At the r²SCAN+rVV10 with HSE06 band edges level, the N(Te) defect in sulvanite Cu₃NbTe₄ (No. 215) shows a transition level above valence band (0/-1) of 0.09 eV and a transition level below conduction band (0/-1) of 1.43 eV.
At the LDA level, PdRhIn2 (Fm-3m) (remark: without LO-TO splitting) shows a highest zone-center phonon frequency of 166 cm⁻¹.
According to r²SCAN, LaCe2Pd4Si4 (Immm) has a nearest neighbours (Pd–Si) of 2.42 Å, a nearest neighbours (Si–Si) of 2.43 Å, a nearest neighbours (Ce–Si) of 3.18 Å and a nearest neighbours (La–Pd) of 3.22 Å.
According to r²SCAN+rVV10, Cmcm HfSi2(010) on P2/c Lu2WO6(101) has a shortest distance across of 1.96 Å and an interface dipole of -0.265 eV.
According to r²SCAN, the (0001) Sr₃(BO₃)₂ surface (No. 167) (top layer BO₃, then 3 Sr, from the bulk band edges) has a surface electron affinity of -0.1 eV.
At the GGA-PBEsol level, RhPt₂Al₄ (No. 166) shows a volume of 15 Å³ per atom.
At the r²SCAN shifted to the HSE06 gap level, Na₄FeU₃N₈ (No. 12) shows a calculated onset above band gap of 0.04 eV, an onset of direct absorption at 10 per μm of 2.40 eV, a direct absorption at 589 nm of 1.2 per μm and an efficiency of an ideal solar cell 0.5 μm thick by direct absorption of 24.4 %.
At the HSE level, PrRhGe₃ (No. 107) shows a undoped Seebeck coefficient (a, 300 K) of -3 μV/K, a undoped Seebeck coefficient (a, 600 K) of -4 μV/K, a undoped Seebeck coefficient (a, 900 K) of -6 μV/K, a undoped Seebeck coefficient (c, 300 K) of 5 μV/K, a undoped Seebeck coefficient (c, 600 K) of 10 μV/K and a undoped Seebeck coefficient (c, 900 K) of 14 μV/K.
At the OFR2 level, Ca₅Ga₂P₄ (No. 64) (at 8 GPa) shows a density of states within about 0.4 eV of the Fermi level of 0.213 states/eV per atom.
At the r²SCAN level, W2Rh9Ga (P4/mmm) shows an electrons per atom (filled shells, W 5d) of 4.7, a band centre from the Fermi level (filled shells, W 5d) of -3.63 eV, an electrons per atom (filled shells, Rh 4d) of 8.2, a band centre from the Fermi level (filled shells, Rh 4d) of -3.10 eV, an electrons per atom (filled shells, Ga 4s) of 1.2 and a band centre from the Fermi level (filled shells, Ga 4s) of -6.84 eV.
At the r²SCAN level, Fe₂CoSnN (No. 123) shows a density of states within about 0.4 eV of the Fermi level of 0.601 states/eV per atom, a spin polarisation near the Fermi level of -33.95 % and a largest spin moment on one atom of 2.267 μB.
At the r²SCAN level, Zr₃Ti₁₃ (No. 38) shows an elastic constant (C11) of 171 GPa, an elastic constant (C12) of 75.5 GPa, an elastic constant (C13) of 81.7 GPa, an elastic constant (C22) of 183 GPa, an elastic constant (C23) of 74.5 GPa and an elastic constant (C33) of 173 GPa.
According to r²SCAN, C15 TaBe₂ has a mean Bader charge (Ta) of 0.04 e and a mean Bader charge (Be) of -0.02 e.
At the r²SCAN level, HoNiSb (No. 216) shows a formation energy of -1.0 eV per atom.
At the r²SCAN level, V₁₂CrGe₃ (No. 47) shows a site moments (Cr) of -1.35 μB.
At the PBE0 level, Cs₃BaPb₂Po(CO₃)₂F₃ (No. 156) shows a calculated least direct gap of 2.02 eV and a density of 5.48 g/cm³.
According to r²SCAN+rVV10, TaO₂(110)/Ag₅SbS₄(110) has a shortest distance across of 2.37 Å and an interface dipole of -0.96 eV.
According to r²SCAN, ErCoGa₅ (No. 123) has an electrons per atom (filled shells, Ga 4p) of 2.0 and a band centre from the Fermi level (filled shells, Ga 4p) of -3.79 eV.
In the lab, MnTe2 (Pa-3) shows a volume of 27.89 Å³/atom (diffraction). According to OFR2, pyrite-type MnTe₂ has a volume of 24 Å³ per atom.
According to r²SCAN, Na₃Y(CO₃)₃ (No. 40) has a bulk over shear modulus of 2.12, a longitudinal sound speed of 6.23 km/s, a transverse sound speed of 3.35 km/s, a mean sound speed of 3.74 km/s, a Debye temperature of 490 K and a minimum lattice thermal conductivity of 1.4 W/(m K).
At the r²SCAN level, MgPtO₃ (No. 63) shows a distance to the next valence band of 0.02 eV.
According to r²SCAN, Sc₃Cu₂Ga₇ (No. 166) has a plasma frequency of 3.96 eV, a rms Fermi velocity of 5.84 ×10⁵ m/s, a resistivity times mean free path of 19.0 ×10⁻¹⁶ Ω m², a lowest plasma frequency of 3.71 eV, a highest plasma frequency of 4.08 eV and a resistivity times mean free path along best axis of 17.9 ×10⁻¹⁶ Ω m².
According to HSE, Ba₂P (No. 139) (on the lattice of Ba2As) has a calculated band gap of 0.0 eV.
At the r²SCAN level, Sr5Mg (P4/mmm) shows a cohesive energy of 1.78 eV/atom and a density of 2.55 g/cm³.